Calculated properties

Q: What does r²SCAN give for TiAgGa$_2$ in P4/mmm, #123?
A: The bulk modulus is 117 GPa.

Task: estimate the PBEsol result for Sc$_2$TiAlN in P4/mmm, #123.
Answer: bulk modulus 132 GPa

Task: estimate the PET-OMAD-S (machine-learned potential) result for Ti$_2$VMoN$_4$ in P-6m2, #187.
Answer: bulk modulus 295 GPa

Task: estimate the r²SCAN result for inverse spinel dizinc stannate in P4$_1$22, #91.
Answer: bulk modulus 165 GPa
Measurements on Zn2SnO4 (inverse cubic spinel, Fd-3m) find a bulk modulus of 150 GPa (300 K, high-pressure synchrotron powder XRD).